Within SevenNet-l3i5 (machine-learned potential), WZ InP (uniaxially strained by +0.8% along [1-100]) is found to have a lowest optical phonon frequency at Γ (imaginary shown as negative) of 68.11 cm^-1.
wurtzite MgS (space group P6_3mc, hexagonal) was studied in PBEsol, where its lowest optical phonon frequency at Γ (imaginary shown as negative) equals 84.87 cm^-1, its Tr(κ_L)/3 at room temperature equals 30.41 W/m-K, its κ_ph(300 K) perpendicular to the c axis equals 30.07 W/m-K, its c-axis κ_lat at room temperature equals 31.10 W/m-K and its isotopically pure lattice thermal conductivity κ_pure at room temperature, averaged over x, y and z equals 31.80 W/m-K.
half-Heusler AsLiZn (space group F-43m, cubic) (ε_biax = -2% in the (001) plane) was studied in PBEsol, where its lowest optical phonon frequency at Γ (imaginary shown as negative) equals 187.9 cm^-1, its Tr(κ_L)/3 at room temperature equals 8.012 W/m-K, its κ_ph(300 K) perpendicular to the c axis equals 7.776 W/m-K, its c-axis κ_lat at room temperature equals 8.484 W/m-K and its isotopically pure lattice thermal conductivity κ_pure at room temperature, averaged over x, y and z equals 8.212 W/m-K.
Within PBEsol, Rh3Pt (space group P-6m2) is found to have a lowest optical phonon frequency at Γ (imaginary shown as negative) of 69.70 cm^-1, a phonon-limited in-plane resistivity ρ_ab at room temperature of 13.14 uOhm cm, a c-axis electron-phonon resistivity at room temperature of 10.36 uOhm cm, an EPC constant λ of 0.523 and a mean free path of electrons at room temperature of 3.829 nm.
GePbSeTe (space group P4/mmm, tetragonal) was studied in PET-OMat-S (machine-learned potential), where its lowest optical phonon frequency at Γ (imaginary shown as negative) equals -134.5 cm^-1.
Within PET-OMAD-S (machine-learned potential), AuPdSbSi (space group P3m1, trigonal) is found to have a lowest optical phonon frequency at Γ (imaginary shown as negative) of 51.29 cm^-1.
CoCuAl2 (space group Fm-3m) was studied in r2SCAN, where its lowest optical phonon frequency at Γ (imaginary shown as negative) equals 165.2 cm^-1, its EPC constant λ equals 0.356 and its mean free path of electrons at room temperature equals 10.86 nm.
Within rev-vdW-DF2, PtTe2 (space group P-3m1) (+3% uniaxial strain along [0001]) is found to have a lowest optical phonon frequency at Γ (imaginary shown as negative) of 103.0 cm^-1.
α-B2Mo (space group P6/mmm, hexagonal) (at a pressure of 16 GPa) was studied in PET-MAD-S 1.6 (machine-learned potential), where its lowest optical phonon frequency at Γ (imaginary shown as negative) equals 370.0 cm^-1.
Within PBEsol, spinel Ga2O4Zn is found to have a lowest optical phonon frequency at Γ (imaginary shown as negative) of 127.0 cm^-1, a Tr(κ_L)/3 at room temperature of 22.22 W/m-K and an isotopically pure lattice thermal conductivity κ_pure at room temperature, averaged over x, y and z of 22.56 W/m-K. Experiment gives Ga2O4Zn (Fd-3m) a thermal conductivity of 22.1 W/(m K) (single crystal, 295 K, laser flash diffusivity).
Within PET-MAD-S 1.6 (machine-learned potential), Al2AsGaP2 (space group I-4m2, tetragonal) is found to have a lowest optical phonon frequency at Γ (imaginary shown as negative) of 98.28 cm^-1, a Tr(κ_L)/3 at room temperature of 45.41 W/m-K, a κ_ph(300 K) perpendicular to the c axis of 51.40 W/m-K and an isotopically pure lattice thermal conductivity κ_pure at room temperature, averaged over x, y and z of 46.56 W/m-K.
Within r2SCAN, CuTaW2 (space group P4mm, tetragonal) is found to have a lowest optical phonon frequency at Γ (imaginary shown as negative) of 116.5 cm^-1.
Within PBEsol, fluorite-type AuGa2 (uniaxially strained by +1.2% along [001]) is found to have a lowest optical phonon frequency at Γ (imaginary shown as negative) of 138.4 cm^-1, a phonon-limited in-plane resistivity ρ_ab at room temperature of 9.730 uOhm cm, a c-axis electron-phonon resistivity at room temperature of 9.309 uOhm cm, an EPC constant λ of 0.517 and a mean free path of electrons at room temperature of 11.44 nm. In experiments on unstrained AuGa2 (Fm-3m), the resistivity is 13 μΩ cm (295 K, quoted from Jan et al.). In experiments on unstrained AuGa2 (fluorite, Fm-3m), the electron–phonon coupling constant is 0.442 (single crystal, by McMillan's formula, from measured Tc, assuming mu* = 0.1).
Ru2Ti (space group Cmmm, orthorhombic) was studied in PBEsol, where its lowest optical phonon frequency at Γ (imaginary shown as negative) equals 105.8 cm^-1.
Within PET-OMat-S (machine-learned potential), hexagonal GaInO3 (uniaxially strained by +1.6% along [0001]) is found to have a lowest optical phonon frequency at Γ (imaginary shown as negative) of 79.85 cm^-1, a Tr(κ_L)/3 at room temperature of 15.79 W/m-K, a κ_ph(300 K) perpendicular to the c axis of 17.64 W/m-K, a c-axis κ_lat at room temperature of 12.08 W/m-K and an isotopically pure lattice thermal conductivity κ_pure at room temperature, averaged over x, y and z of 15.86 W/m-K.
A 2D slab of As2Te3 (biaxial strain ε_∥ = +1.6%) was studied in PBEsol, where its lowest optical phonon frequency at Γ (imaginary shown as negative) equals 36.86 cm^-1.
Within WC, zinc-blende AlP (space group F-43m) (-0.8% biaxial strain in the (110) plane) is found to have a lowest optical phonon frequency at Γ (imaginary shown as negative) of 439.1 cm^-1.
Ca3CrReSe7 (space group I4mm) was studied in PET-OMat-S (machine-learned potential), where its lowest optical phonon frequency at Γ (imaginary shown as negative) equals -86.65 cm^-1.
MoN2V (space group Pmm2, orthorhombic) was studied in PBEsol, where its lowest optical phonon frequency at Γ (imaginary shown as negative) equals 236.4 cm^-1.
Ta2Re3 (space group R-3m) was studied in PET-OMat-S (machine-learned potential), where its lowest optical phonon frequency at Γ (imaginary shown as negative) equals 131.0 cm^-1.
Within PET-MAD-S 1.6 (machine-learned potential), fluorite-type H2La (+1% biaxial (001) strain at constant perpendicular cell length) is found to have a lowest optical phonon frequency at Γ (imaginary shown as negative) of 769.1 cm^-1.
Within PBEsol, Al2GaNP2 (space group I-4m2, tetragonal) is found to have a lowest optical phonon frequency at Γ (imaginary shown as negative) of 103.3 cm^-1, a Tr(κ_L)/3 at room temperature of 25.84 W/m-K, a κ_ph(300 K) perpendicular to the c axis of 30.08 W/m-K, a c-axis κ_lat at room temperature of 17.36 W/m-K and an isotopically pure lattice thermal conductivity κ_pure at room temperature, averaged over x, y and z of 26.27 W/m-K.
Br4K2Pd (space group P4/mmm, tetragonal) (uniaxially strained by +3% along [001]) was studied in PBEsol, where its lowest optical phonon frequency at Γ (imaginary shown as negative) equals 44.92 cm^-1.
Within SevenNet-0 (machine-learned potential), CHfOZr (space group P4/mmm, tetragonal) is found to have a lowest optical phonon frequency at Γ (imaginary shown as negative) of 114.5 cm^-1.
beta-AgI (space group P6_3mc, hexagonal) (at a pressure of 1 GPa) was studied in PBEsol, where its lowest optical phonon frequency at Γ (imaginary shown as negative) equals 15.09 cm^-1.
YBi2O4I (space group P4/mmm) was studied in PBEsol, where its lowest optical phonon frequency at Γ (imaginary shown as negative) equals 58.35 cm^-1, its Tr(κ_L)/3 at room temperature equals 6.166 W/m-K, its κ_ph(300 K) perpendicular to the c axis equals 8.630 W/m-K and its isotopically pure lattice thermal conductivity κ_pure at room temperature, averaged over x, y and z equals 6.167 W/m-K.
tetragonal BaO2 (ε_biax = +2.4% in the (001) plane) was studied in PBEsol, where its lowest optical phonon frequency at Γ (imaginary shown as negative) equals 99.00 cm^-1.
Within PBE, h-BN-type MgO (ε_biax = -2.4% in the (11-20) plane) is found to have a lowest optical phonon frequency at Γ (imaginary shown as negative) of 286.2 cm^-1, an average ε_∞ of 2.958 and a zero-frequency electronic refractive index (directional average) of 1.720. As measured, unstrained MgO (periclase, Fm-3m) has a refractive index of 1.73 (single crystal, visible). As measured, unstrained MgO (rocksalt, Fm-3m) has an electronic permittivity of 2.95 (single crystal, 295 K, infrared reflectance).
Within r2SCAN, hcp Mg (space group P63/mmc) (+0.5% biaxial strain in the (0001) plane) is found to have a lowest optical phonon frequency at Γ (imaginary shown as negative) of 134.6 cm^-1, a phonon-limited in-plane resistivity ρ_ab at room temperature of 4.432 uOhm cm, a c-axis electron-phonon resistivity at room temperature of 3.869 uOhm cm, an EPC constant λ of 0.235 and a mean free path of electrons at room temperature of 26.41 nm. Experimentally, unstrained Mg (P63/mmc) has a resistivity of 3.94 μΩ cm (single crystal, along c, 300 K). Experimentally, unstrained Mg (hcp, P63/mmc) has a resistivity of 4.48 μΩ cm (in the basal plane, 298 K) and an electron–phonon coupling constant of 0.29 (tunnelling, proximity tunnel effect).
Within PBEsol, Al2MgO4 spinel (space group Fd-3m, cubic) (ε_biax = -3% in the (001) plane) is found to have a lowest optical phonon frequency at Γ (imaginary shown as negative) of 244.8 cm^-1, a Tr(κ_L)/3 at room temperature of 35.80 W/m-K, a κ_ph(300 K) perpendicular to the c axis of 36.29 W/m-K, a c-axis κ_lat at room temperature of 34.83 W/m-K and an isotopically pure lattice thermal conductivity κ_pure at room temperature, averaged over x, y and z of 36.22 W/m-K. Experiment gives unstrained Al2MgO4 (spinel, Fd-3m) a thermal conductivity of 0.15 W/(cm K), or 15 W/(m K) (single crystal, 298 K).
Within PBEsol, HfTiSi4 (space group F222) is found to have a lowest optical phonon frequency at Γ (imaginary shown as negative) of 160.3 cm^-1, an EPC constant λ of 0.314 and a mean free path of electrons at room temperature of 11.52 nm.
Within revPBE, NiAs-type MgTe is found to have a lowest optical phonon frequency at Γ (imaginary shown as negative) of 87.29 cm^-1, an average ε_∞ of 8.831 and a zero-frequency electronic refractive index (directional average) of 2.972.